Computed values

wurtzite AlN (space group #186), +1% biaxial strain in the (10-10) plane
functional: HSE06+D3(BJ)
calculated direct gap Eg,dir: 5.449 eV
experimental value: unstrained AlN (2H, P63mc): band gap = 6.2 eV (300 K)

YGaN2 (space group P3m1), -3% biaxial strain in the (0001) plane
functional: GGA-PBE
calculated direct gap Eg,dir: 1.472 eV

ordered AlP0.5Sb0.5 (space group #115), +2.4% uniaxial strain along [110], other dimensions held
functional: PBE0
calculated direct gap Eg,dir: 1.851 eV

stishovite (SiO2) (space group P42/mnm), at 8 GPa
functional: HSE06@PBE
calculated direct gap Eg,dir: 7.982 eV
experimental value: SiO2 (P42/mnm) at ambient pressure: optical gap = 8.75 eV (single crystal, 290 K, optical absorption threshold)

InTe, sheet, on the lattice of InSe
functional: HSE06@PBE
calculated direct gap Eg,dir: 2.515 eV

rutile SnO2 (space group P42/mnm), +3.38% shear strain between [100] and [001]
functional: PW91
calculated direct gap Eg,dir: 0.954 eV
experimental value: unstrained SnO2 (P42/mnm): band gap = 3.6 eV (bulk)

TiSi2O6 (space group C2)
functional: GGA-PBE
calculated direct gap Eg,dir: 4.276 eV

In2AlP3 (space group #44), (010) facet, 12.2 Å film
functional: HSE06@PBE
calculated direct gap Eg,dir: 2.296 eV